First-principles data

Calculations on ScAuZn4 (P6/mmm) with DFT-r2SCAN yield a ΔE_hull of 40 meV atom⁻¹, a cohesive energy of 2.57 eV/atom, a Fermi-level density of states of 0.26 per eV per atom, a bare linear specific-heat coefficient γb of 3.60 mJ/(mol K²), a ρ_calc of 8.80 g/cm^3 and a formation energy per atom including spin-orbit coupling of -0.351 eV/atom.
With DFT-r2SCAN, we obtain for 4H-SiC (P63mc) (at 5 GPa) a 298.15 K entropy of 15.874 J/(mol K). In the lab, SiC (phase not stated) at ambient pressure shows a standard entropy of 3.94 cal/(mol K) (298 K).
With DFT-r2SCAN, we obtain for Pd2CuSn (P4/mmm) a ΔE_hull of 44 meV atom⁻¹, a cohesive energy of 4.19 eV/atom, a Fermi-level density of states of 0.36 per eV per atom, a bare linear specific-heat coefficient γb of 3.44 mJ/(mol K²), a ρ_calc of 10.68 g/cm^3 and a formation energy per atom including spin-orbit coupling of -0.348 eV/atom. Experiment gives Pd2CuSn (cabriite, Pmmm) a density of 11.1 g/cm³ (directly measured, natural mineral).
With DFT-r2SCAN, we obtain for barium tetraborate (BaB4O7) (Pnma) a phonon entropy at 50 K of 6 J/(mol K), a phonon entropy at 100 K of 25 J/(mol K), a phonon entropy at 200 K of 76 J/(mol K), a phonon entropy at 298 K of 127 J/(mol K), a phonon entropy at 600 K of 269 J/(mol K) and a phonon entropy at 1000 K of 402 J/(mol K).
Calculations on YCr2Al20 (Fd-3m) with DFT-r2SCAN yield a phonon entropy at 50 K of 28 J/(mol K), a phonon entropy at 100 K of 136 J/(mol K), a phonon entropy at 200 K of 382 J/(mol K), a phonon entropy at 298 K of 575 J/(mol K), a phonon entropy at 600 K of 950 J/(mol K) and a phonon entropy at 1000 K of 1237 J/(mol K).
Calculations on Sc3RuPt2Ge3 (Amm2) with DFT-r2SCAN yield a ΔE_hull of 23 meV atom⁻¹, a cohesive energy of 5.62 eV/atom, a Fermi-level density of states of 0.49 per eV per atom, a bare linear specific-heat coefficient γb of 10.44 mJ/(mol K²), a ρ_calc of 9.30 g/cm^3 and a formation energy per atom including spin-orbit coupling of -1.018 eV/atom.
Calculations on YMg14Bi (Amm2) with DFT-r2SCAN yield a ΔE_hull of 89 meV atom⁻¹, a cohesive energy of 1.95 eV/atom, a Fermi-level density of states of 0.39 per eV per atom, a bare linear specific-heat coefficient γb of 14.6 mJ/(mol K²), a ρ_calc of 2.80 g/cm^3 and a formation energy per atom including spin-orbit coupling of -0.046 eV/atom.
With a learned potential, quasi-harmonic to first order, at constant pressure, on a structure that the potential relaxed and DFT didn't, we obtain for Cs2SrPdF6 (Fm-3m) a MLIP-predicted specific heat at constant pressure at room temperature of 232 J/(mol K).
With PBEsol+DMFT, we obtain for V2Al3 (P4/m) a Sommerfeld constant of 13.515 mJ/(mol K²).
Calculations on Co4PtRh3 (R3m) with PBEsol+DMFT yield a Sommerfeld constant of 101.92 mJ/(mol K²).
Calculations on La2InO2 (I4/mmm) with DFT-r2SCAN yield a phonon entropy at 50 K of 28.5 J/(mol K), a phonon entropy at 100 K of 67.0 J/(mol K), a phonon entropy at 200 K of 127.0 J/(mol K), a phonon entropy at 298 K of 169.5 J/(mol K), a phonon entropy at 600 K of 251.5 J/(mol K) and a phonon entropy at 1000 K of 314.0 J/(mol K).
Calculations on LaScPd2Si2 (P-3m1) with DFT-r2SCAN yield a ΔE_hull of 0.0 meV atom⁻¹, a cohesive energy of 5.26 eV/atom, a Fermi-level density of states of 0.37 per eV per atom, a bare linear specific-heat coefficient γb of 5.16 mJ/(mol K²) and a ρ_calc of 6.48 g/cm^3.
With r²SCAN+rVV10, we obtain for NiBi3 (Im-3) a ΔE_hull of 15 meV atom⁻¹, a cohesive energy of 3.12 eV/atom, a Fermi-level density of states of 0.61 per eV per atom, a bare linear specific-heat coefficient γb of 5.80 mJ/(mol K²), a ρ_calc of 10.52 g/cm^3 and a formation energy per atom including spin-orbit coupling of 0.058 eV/atom. As measured, NiBi3 (Pnma) has a density of 10.9 g/cm³ (single crystal, X-ray density, X-ray diffraction). As measured, NiBi3 (Pnma) has a Sommerfeld coefficient of 11.08 mJ/(mol K²) (from the low-temperature heat capacity, on a polycrystal) and a formation enthalpy of -8.001 kJ/mol (298.15 K, solution calorimetry in liquid Bi).
With PBEsol+DMFT at 600 K with a fixed double counting, we obtain for Ti3Nb2Ge3 (P63/mcm) a magnetic-ion PDOS normalized to the total DOS at the poorer DMFT gap edge (0 when the gap is absent or determined by a wide band) of 0.00 % and an electronic heat capacity coefficient by DMFT of 19.36 mJ/(mol K²).
Calculations on K3AgZn2F9 (P-3m1) with DFT-r2SCAN yield a ΔE_hull of 24 meV atom⁻¹, a cohesive energy of 3.63 eV/atom, a Fermi-level density of states of 0.16 per eV per atom, a bare linear specific-heat coefficient γb of 5.9 mJ/(mol K²) and a ρ_calc of 4.11 g/cm^3.
Calculations on TiNbB3 (Cmcm) with r²SCAN+DMFT at 600 K with a fixed double counting yield a magnetic-ion PDOS normalized to the total DOS at the poorer DMFT gap edge (0 when the gap is absent or determined by a wide band) of 0.00 % and an electronic heat capacity coefficient by DMFT of 1.70 mJ/(mol K²).